DFT results

Cr₃As (space group #223) by DFT-r2SCAN → maximum local moment m_max 2.32 Bohr magnetons, magnetisation μ_0M 0.00 T, absolute DOS spin polarization at E_F 0.00 %, ferromagnetic stabilization energy relative to the lowest competing magnetic order -64 meV per magnetic atom
UMn₄Al₈ (space group #139) by DFT-r2SCAN → maximum local moment m_max 2.86 Bohr magnetons, magnetisation μ_0M 0.46 T, absolute DOS spin polarization at E_F 36 %, ferromagnetic stabilization energy relative to the lowest competing magnetic order -58 meV per magnetic atom
Y5GeSi2 (space group I4/mcm) by DFT-r2SCAN → maximum local moment m_max 0.15 Bohr magnetons, magnetisation μ_0M 0.05 T, absolute DOS spin polarization at E_F 64 %
NbPTe₃Se (space group #2) by r2SCAN+rVV10 (remark: the magnetic order is undecided) → maximum local moment m_max 0.41 Bohr magnetons, magnetisation μ_0M 0.05 T, absolute DOS spin polarization at E_F 20 %
ZnMnS₂ (space group #115) by r2SCAN+rVV10 → maximum local moment m_max 4.09 Bohr magnetons, magnetisation μ_0M 0.00 T, ferromagnetic stabilization energy relative to the lowest competing magnetic order -136 meV per magnetic atom
CuV₅O₁₂ (space group #5) by DFT-HSE06 (remark: the magnetic order is undecided) → maximum local moment m_max 1.50 Bohr magnetons, magnetisation μ_0M 0.10 T, ferromagnetic stabilization energy relative to the lowest competing magnetic order 0.0 meV per magnetic atom
Cu₂CrTe₃ (space group #12) by DFT-r2SCAN → maximum local moment m_max 3.17 Bohr magnetons, magnetisation μ_0M 0.00 T, absolute DOS spin polarization at E_F 0.00 %, ferromagnetic stabilization energy relative to the lowest competing magnetic order -15 meV per magnetic atom
Fe₇CoN₂ (space group #225) by DFT-r2SCAN → maximum local moment m_max 3.12 Bohr magnetons, magnetisation μ_0M 2.25 T, absolute DOS spin polarization at E_F 76 %, ferromagnetic stabilization energy relative to the lowest competing magnetic order 78 meV per magnetic atom
CaRuO₄ (space group #60) by DFT-r2SCAN → maximum local moment m_max 0.84 Bohr magnetons, magnetisation μ_0M 0.00 T, ferromagnetic stabilization energy relative to the lowest competing magnetic order -18 meV per magnetic atom
K₄NaBi₁₁Fe₁₂O₃₈ (space group #216) by HSE06+D3 → maximum local moment m_max 3.89 Bohr magnetons, magnetisation μ_0M 0.00 T, ferromagnetic stabilization energy relative to the lowest competing magnetic order -171 meV per magnetic atom
Fe₈Co₂Al₉Si (space group #83) by DFT-r2SCAN → maximum local moment m_max 2.01 Bohr magnetons, magnetisation μ_0M 0.00 T, absolute DOS spin polarization at E_F 0.00 %
TmTiGe (space group #129) by DFT-r2SCAN (remark: 4f moments left out) → maximum local moment m_max 0.71 Bohr magnetons, magnetisation μ_0M 0.10 T, absolute DOS spin polarization at E_F 34 %
MnZrCl₄ (space group #156) by r2SCAN+U+rVV10 → maximum local moment m_max 4.44 Bohr magnetons, magnetisation μ_0M 0.00 T, ferromagnetic stabilization energy relative to the lowest competing magnetic order -8.6 meV per magnetic atom
Cu₂Sn₂O₅ (space group #1) by r2SCAN+rVV10 (remark: the magnetic order is undecided) → maximum local moment m_max 0.55 Bohr magnetons, magnetisation μ_0M 0.01 T, absolute DOS spin polarization at E_F 47 %, ferromagnetic stabilization energy relative to the lowest competing magnetic order 0.0 meV per magnetic atom
V₂CrH₆ (space group #71) by DFT-PBEsol → maximum local moment m_max 1.04 Bohr magnetons, magnetisation μ_0M 0.00 T, absolute DOS spin polarization at E_F 0.00 %, ferromagnetic stabilization energy relative to the lowest competing magnetic order -43 meV per magnetic atom
FeAlO₃ (space group #148) by r2SCAN+U → maximum local moment m_max 3.95 Bohr magnetons, magnetisation μ_0M 0.00 T, ferromagnetic stabilization energy relative to the lowest competing magnetic order -13 meV per magnetic atom [experiment: FeAlO3 (orthorhombic, Pna21): saturation moment per atom = 0.08 μB (powder, approximate, spontaneous magnetization per Fe)]
In₂₃TcAs₇Te₂₄Se (space group #8) by r2SCAN+rVV10 → maximum local moment m_max 3.25 Bohr magnetons, magnetisation μ_0M 0.00 T, ferromagnetic stabilization energy relative to the lowest competing magnetic order -4 meV per magnetic atom
LiPb4MnTa5S11 (space group R3m) by DFT-r2SCAN (remark: the magnetic order is undecided) → maximum local moment m_max 3.86 Bohr magnetons, magnetisation μ_0M 0.00 T, absolute DOS spin polarization at E_F 0.00 %
LaV₃O₆ (space group #14) by r2SCAN+U → maximum local moment m_max 1.54 Bohr magnetons, magnetisation μ_0M 0.00 T, ferromagnetic stabilization energy relative to the lowest competing magnetic order -9 meV per magnetic atom
Cu₃FeRh₄O₉ (space group #187) by r2SCAN+U (remark: the magnetic order is undecided) → maximum local moment m_max 3.71 Bohr magnetons, ferromagnetic stabilization energy relative to the lowest competing magnetic order -324 meV per magnetic atom
1T-Li₂NiO₂ by r2SCAN+U → maximum local moment m_max 1.69 Bohr magnetons, magnetisation μ_0M 0.00 T, ferromagnetic stabilization energy relative to the lowest competing magnetic order -1 meV per magnetic atom
Ag₂Cu₂O₂(SeO₃) (space group #2) by r2SCAN+rVV10 → maximum local moment m_max 0.40 Bohr magnetons, magnetisation μ_0M 0.00 T, ferromagnetic stabilization energy relative to the lowest competing magnetic order -6 meV per magnetic atom
Mg₈V₁₅O₂₉(BO₃) (space group #1) by r2SCAN+U → maximum local moment m_max 1.53 Bohr magnetons, magnetisation μ_0M 0.00 T, ferromagnetic stabilization energy relative to the lowest competing magnetic order -22 meV per magnetic atom
TiNb₅Sn₂ (space group #115) by DFT-r2SCAN → maximum local moment m_max 0.37 Bohr magnetons, magnetisation μ_0M 0.00 T, absolute DOS spin polarization at E_F 0.00 %, ferromagnetic stabilization energy relative to the lowest competing magnetic order -12.7 meV per magnetic atom
K₂NiF₅ (space group #62) by r2SCAN+U → maximum local moment m_max 0.92 Bohr magnetons, ferromagnetic stabilization energy relative to the lowest competing magnetic order -30 meV per magnetic atom
KNi₅Cu₃ (space group #143) by DFT-r2SCAN (remark: the magnetic order is undecided) → maximum local moment m_max 0.82 Bohr magnetons, magnetisation μ_0M 0.26 T, absolute DOS spin polarization at E_F 62 %, ferromagnetic stabilization energy relative to the lowest competing magnetic order 0.0 meV per magnetic atom
iron monoboride (space group #63) by DFT-r2SCAN → maximum local moment m_max 1.99 Bohr magnetons, magnetisation μ_0M 1.39 T, absolute DOS spin polarization at E_F 48 %, ferromagnetic stabilization energy relative to the lowest competing magnetic order 40 meV per magnetic atom [experiment: FeB (Pnma): ordered moment = 1.1 μB (for Fe, 4 K, magnetisation); FeB (beta-FeB type, Pnma): saturation moment per atom = 0.55 μB (4 K, magnetometry)]
Gd₃ScMo₆O₂₄ (space group #1) by DFT-r2SCAN (remark: the magnetic order is undecided) → maximum local moment m_max 6.88 Bohr magnetons, magnetisation μ_0M 0.54 T, ferromagnetic stabilization energy relative to the lowest competing magnetic order 0.0 meV per magnetic atom
Ga15HfSe40 (space group P1) by r2SCAN+rVV10 (remark: the magnetic order is undecided) → maximum local moment m_max 0.23 Bohr magnetons, magnetisation μ_0M 0.01 T, ferromagnetic stabilization energy relative to the lowest competing magnetic order 0.0 meV per magnetic atom
ThMn2Ge2 (space group I4/mmm) by DFT-r2SCAN → maximum local moment m_max 3.61 Bohr magnetons, magnetisation μ_0M 0.00 T, absolute DOS spin polarization at E_F 0.00 %, ferromagnetic stabilization energy relative to the lowest competing magnetic order -134 meV per magnetic atom [experiment: ThMn2Ge2 (phase not stated): ordered moment = 1.8 μB (for Mn, 80 K, approximate, common to the compound series, neutron diffraction)]
CaGdTl₂ (space group #123) by DFT-r2SCAN → maximum local moment m_max 7.33 Bohr magnetons, magnetisation μ_0M 0.00 T, absolute DOS spin polarization at E_F 0.00 %, ferromagnetic stabilization energy relative to the lowest competing magnetic order -42 meV per magnetic atom
CoTi2Ta2NbO12 (space group Cmm2) by DFT-r2SCAN → maximum local moment m_max 2.52 Bohr magnetons, magnetisation μ_0M 0.00 T, ferromagnetic stabilization energy relative to the lowest competing magnetic order -3.1 meV per magnetic atom